First-principles data

AlCu₂Li (No. 225)
functional: PET-OMAD-S (machine-learned potential)
lowest zone-centre optic mode frequency (negative when imaginary): 128.9 cm-1
average linear CTE at 300 K: 19.14 ppm/K
thermodynamic Grüneisen parameter γth at 300 K: 1.755
Cp (300 K): 90.48 J/(mol K)
S_298.15: 113.20 J/(mol K)

indium nitride (InN), at 1.5 GPa
functional: PET-OMAD-S (machine-learned potential)
lowest zone-centre optic mode frequency (negative when imaginary): 77.87 cm-1
average linear CTE at 300 K: 4.960 ppm/K
CTE perpendicular to c at 300 K: 4.315 ppm/K
linear thermal expansion coefficient parallel to the c axis at 300 K: 6.251 ppm/K
thermodynamic Grüneisen parameter γth at 300 K: 0.970
Cp (300 K): 39.30 J/(mol K)
measured: InN (P63mc) at ambient pressure: linear thermal expansion coefficient 3.8 10⁻⁶/K (in the basal plane, 295 K), linear thermal expansion coefficient 3 10⁻⁶/K (along c), heat capacity 41.7 J/(mol K) (298 K); InN (wurtzite, P63mc) at ambient pressure: linear thermal expansion coefficient 3.8 10⁻⁶/K (298 K)

hexagonal-diamond germanium (Ge) (No. 194), at 6 GPa
functional: PET-OMAD-S (machine-learned potential)
S_298.15: 32.07 J/(mol K)
measured: Ge (Fd-3m) at ambient pressure: standard entropy 31.19 J/(mol K) (298 K)

CuAu-ordered AlGaAs2 (P-4m2)
functional: PET-OMAD-S (machine-learned potential)
average linear CTE at 300 K: 4.998 ppm/K
thermodynamic Grüneisen parameter γth at 300 K: 0.591
Cp (300 K): 91.24 J/(mol K)
S_298.15: 123.92 J/(mol K)

ordered InP₀.₅As₀.₅ (No. 122)
functional: DFT-PBEsol
lowest zone-centre optic mode frequency (negative when imaginary): 55.01 cm-1
average linear CTE at 300 K: 4.288 ppm/K
thermodynamic Grüneisen parameter γth at 300 K: 0.544
Cp (300 K): 46.54 J/(mol K)
S_298.15: 71.82 J/(mol K)

Mo₃RbTe₃ (No. 176)
functional: PBEsol, harmonic
ω_upper/ω_lower for the first phonon band gap (PBEsol, 1 if none): 1.06
PBEsol zero-point energy: 26.9 meV/atom
PBEsol vibrational entropy S_vib at 298 K: 269.5 J/(mol K)

AsLuPd (No. 62)
functional: a learned potential, quasi-harmonic to first order, at constant pressure, on a structure that the potential relaxed and DFT didn't
MLIP-predicted specific heat at constant pressure at 300 K: 73.8 J/(mol K)

C₂LuNi (No. 38)
functional: a learned potential, quasi-harmonic to first order, at constant pressure, on a structure that the potential relaxed and DFT didn't
MLIP-predicted specific heat at constant pressure at 300 K: 75.2 J/(mol K)

rock-salt KBr (Fm-3m)
functional: PET-OMAD-S (machine-learned potential)
average linear CTE at 300 K: 42.62 ppm/K
thermodynamic Grüneisen parameter γth at 300 K: 1.645
Cp (300 K): 52.20 J/(mol K)
S_298.15: 97.82 J/(mol K)
measured: linear thermal expansion coefficient 43 10⁻⁶/K (293 to 333 K), Grüneisen parameter 1.49 (high-temperature limit, thermal expansion data), heat capacity 52.3 J/(mol K) (298 K), standard entropy 95.9 J/(mol K) (298.15 K, evaluated compilation)

Ba₂Mg₁₇ (No. 166)
functional: PET-MAD corrected by r2SCAN, by thermodynamic integration
ΔH_fus (DFT-corrected potential): 234 kJ/mol
solid-to-liquid volume change predicted by a DFT-corrected ML potential: 4.8 %
m.p.: 1021 K
measured: melting point 707 °C

ordered CoI₀.₅Br₂.₅ (No. 92)
functional: a learned potential, harmonic, on a structure that the potential relaxed and DFT didn't
edge ratio ν_high/ν_low of the lowest-lying vibrational band gap predicted by an ML potential (1 for a gapless spectrum): 1.06
EZP (ML potential): 30.1 meV/atom
MLIP vibrational entropy S_vib at 298 K: 144.4 J/(mol K)

rock-salt CaSe (Fm-3m)
functional: DFT-PBEsol
average linear CTE at 300 K: 14.62 ppm/K
thermodynamic Grüneisen parameter γth at 300 K: 1.466
Cp (300 K): 48.48 J/(mol K)
S_298.15: 69.66 J/(mol K)
measured: heat capacity 11.5 cal/(mol K) (298.15 K), standard entropy 67 J/(mol K) (single crystal, 298 K)

GePb₃S₄ (No. 2)
functional: a learned potential, harmonic, at constant volume, on a structure that the potential relaxed and DFT didn't
MLIP harmonic CV(298 K): 189.6 J/(mol K)

NbO (Pm-3m), at 6 GPa
functional: PET-OMAD-S (machine-learned potential)
lowest zone-centre optic mode frequency (negative when imaginary): 148.8 cm-1
average linear CTE at 300 K: 5.080 ppm/K
thermodynamic Grüneisen parameter γth at 300 K: 1.453
Cp (300 K): 40.42 J/(mol K)
S_298.15: 41.60 J/(mol K)
measured: NbO (Pm-3m) at ambient pressure: linear thermal expansion coefficient 4.8 10⁻⁶/K (295 to 1123 K, quoted in a table), heat capacity 9.86 cal/(mol K) (298 K), standard entropy 48.1 J/(mol K) (298 K)

ordered Ba₀.₅Sr₀.₅O (No. 194)
functional: a learned potential, harmonic, at constant volume, on a structure that the potential relaxed and DFT didn't
MLIP harmonic CV(298 K): 45.2 J/(mol K)

Cs₂HgS₂ (No. 139)
functional: a learned potential, harmonic, at constant volume, on a structure that the potential relaxed and DFT didn't
MLIP harmonic CV(298 K): 119.5 J/(mol K)